Computed values

r²SCAN-L predicts that Cu4SnBi (F-43m) has a V/N of 16.6 Å³/atom. r²SCAN+U+rVV10 gives CdVI4 (C2/m) a V/N of 34.3 Å³/atom. r²SCAN+rVV10 predicts that tetragonal ordered Hg₀.₅Cd₀.₅S (I4̄2d) has a V/N of 25.3 Å³/atom. r2SCAN meta-GGA gives Sr3FeO (Pm-3m) a V/N of 27.2 Å³/atom. r²SCAN+rVV10 predicts that tetragonal Cs₂TlSbO₄ (I4̄) has a V/N of 23.7 Å³/atom. PET-OMAD-S (machine-learned potential) predicts that tetragonal calcium lanthanum sulfide (CaLaS₂) (P4/mmm) has a V/N of 23.5 Å³/atom. r2SCAN meta-GGA predicts that orthorhombic ordered W₂Al₀.₂₅Ga₀.₇₅ (Immm) has a V/N of 15.5 Å³/atom. r2SCAN meta-GGA predicts that cubic intermetallic CrRuRhGa (F4̄3m) has a V/N of 13.4 Å³/atom. r2SCAN meta-GGA gives LiTl3F6 (Fm-3m) a V/N of 15.3 Å³/atom. HSE06 hybrid DFT predicts that monoclinic ordered Rb₀.₅Li₁.₅S (C2/m) has a V/N of 20.6 Å³/atom. HSE06+D3 gives triclinic C₁₆H₂₄Cl₂N₂O₄ (P1̄) (+1% biaxial strain in the (001) plane) a V/N of 8.8 Å³/atom. Experimentally, unstrained C16H24Cl2N2O4 (P-1) has a volume of 8.71 Å³/atom (100 K, diffraction). rVV10 gives trigonal SnPtS₂Te₂ (P3m1) a V/N of 25.6 Å³/atom.